PBEsol run on Fe₂AlB₂ MAB phase, +0.8% biaxial strain in the (001) plane finished: net spin moment = 0.46 μ_B/atom; vs lab value: Fe2AlB2 (Cmmm): net moment = 0.48 μB/atom (at 2 K, by magnetometry, on a single crystal)